ZrPtNi4 (space group F-43m, cubic), at 2.5 GPa | vdW-DF2 | DOS within ~0.2 eV of EF: 1.133 states/eV per atom
TaNb5Mo4 (space group P4/mmm, tetragonal) | r2SCAN | absorptive part of the interband relative permittivity at 3 eV: 20 | absorptive part of the interband relative permittivity at 5 eV: 21
TaVGe2Si2 (space group C2/m) | SOGGA | DOS within ~0.2 eV of EF: 0.337 states/eV per atom
VP–GaSb (001) interface | r2SCAN with HSE06 band edges (remark: this method failed its lab check) | ΦBn: 0.50 eV | ΦBp: 0.03 eV
γ′-GaSe (space group R-3m), at 2 GPa | rev-vdW-DF2 | V/N: 24 A^3/atom [experiment: GaSe (P63/mmc) at ambient pressure: volume = 24.24 Å³/atom (diffraction)]
Sc2Te2.688S0.312 (space group Fddd), random alloy | HSE06 | gap from the valence-band maximum to the conduction-band edge at zone-boundary k = (0, 1, 0): 0.66 eV
Ba2Pt4GeAs3 (space group P-4m2, tetragonal) | r2SCAN | worst-axis ρ0λ: 43.5 ×10⁻¹⁶ Ω m²
CaGa2As2 (space group P63/mmc), interstitial H, in the growth that favours it most | r2SCAN with HSE06 band edges | defect formation energy E^f for a mid-gap Fermi level: 1.42 eV
Rb2KZnBr5 (space group I4/mcm) | r2SCAN+rVV10 | energy above the ground-state hull: 18 meV/atom | energy of cohesion: 2.98 eV per atom | ρ_calc: 3.75 g/cm^3
Be3(AsO4)2·2H2O (space group C2/c) | r2SCAN | elastic stiffness constant C11: 99.1 GPa | elastic stiffness constant C12: 13.4 GPa | elastic stiffness constant C13: 41.5 GPa | elastic stiffness constant C22: 109 GPa | elastic stiffness constant C23: 16.0 GPa | elastic stiffness constant C33: 122 GPa
VNi3–H-terminated diamond (111) interface | r2SCAN | energy per unit interface area: 1.33 J m-2
EuSbO4 (space group P21/c, monoclinic) | r2SCAN | average electron effective mass: 14.00 m_e
CoRuP2 (space group P21/m) | r2SCAN | unit-cell parameter a: 5.194 angstrom | cell parameter along the b axis: 3.329 angstrom | unit cell dimension c: 5.798 angstrom | ρ_calc: 7.352 g/cm^3 | avg. NN distance rNN: 2.259 angstrom | β angle of the conventional unit cell: 90.06 degrees
CsU(PO4)2 (space group C2/m, monoclinic) | r2SCAN+U | electron mass parallel to the b-axis: 2.1 m_e | me*[100]: 7.2 m_e
MgPdTe (space group F-43m) | r2SCAN | net spin moment: 0.0 μB per atom
BaEu2Cu6Al3 (space group C2/m, monoclinic), (010) in-plane biaxial strain of +2.4% | HSE06 | DOS within ~0.4 eV of EF: 0.420 states/eV per atom | DOS spin polarization near EF: -1.83 % | maximum local spin moment: 6.979 μB
Mn5(HAsO4)2(AsO4)2·10H2O (space group P-1) | HSE06 | calculated energy band gap: 3.8 eV
RbCoRhSe3 (space group P21/m, monoclinic) | r2SCAN | mh* at 5° from [101]: 1.6 m_e | hole effective mass along [010]: 4.1 m_e | mh* at 13° from [10−1]: 15 m_e
La2Rh (space group Cmcm, orthorhombic) | r2SCAN | zz component of the Rh electric-field-gradient tensor in its principal axis system: -10.9 ×10²¹ V/m² | EFG asymmetry parameter η at the Rh site: 0.52
Ir2CuGa2 (space group P4/mbm) | r2SCAN | worst-axis ρ0λ: 17.0 ×10⁻¹⁶ Ω m²
NaInGaI3 (space group P21/m, monoclinic) | r2SCAN+rVV10 | mean net atomic charge of Na from Bader analysis: 0.86 e | mean net atomic charge of In from Bader analysis: 0.64 e | mean net atomic charge of Ga from Bader analysis: 0.44 e | mean net atomic charge of I from Bader analysis: -0.65 e
PrAlH6 (space group R-3m, rhombohedral) | HSE03 | calculated energy band gap: 3.1 eV
Sc3In2 (space group R-3m, rhombohedral) | r2SCAN | absorptive part of the interband relative permittivity at 0.5 eV: 50 | absorptive part of the interband relative permittivity at 0.75 eV: 33 | absorptive part of the interband relative permittivity at 1 eV: 26 | absorptive part of the interband relative permittivity at 1.25 eV: 26 | absorptive part of the interband relative permittivity at 1.5 eV: 18 | absorptive part of the interband relative permittivity at 2 eV: 17
LiGaHfBr6 (space group P-31c) | r2SCAN+rVV10 | energy above the ground-state hull: 42 meV/atom | energy of cohesion: 3.62 eV per atom | ρ_calc: 4.60 g/cm^3 | formation energy with SOC: -1.368 eV per atom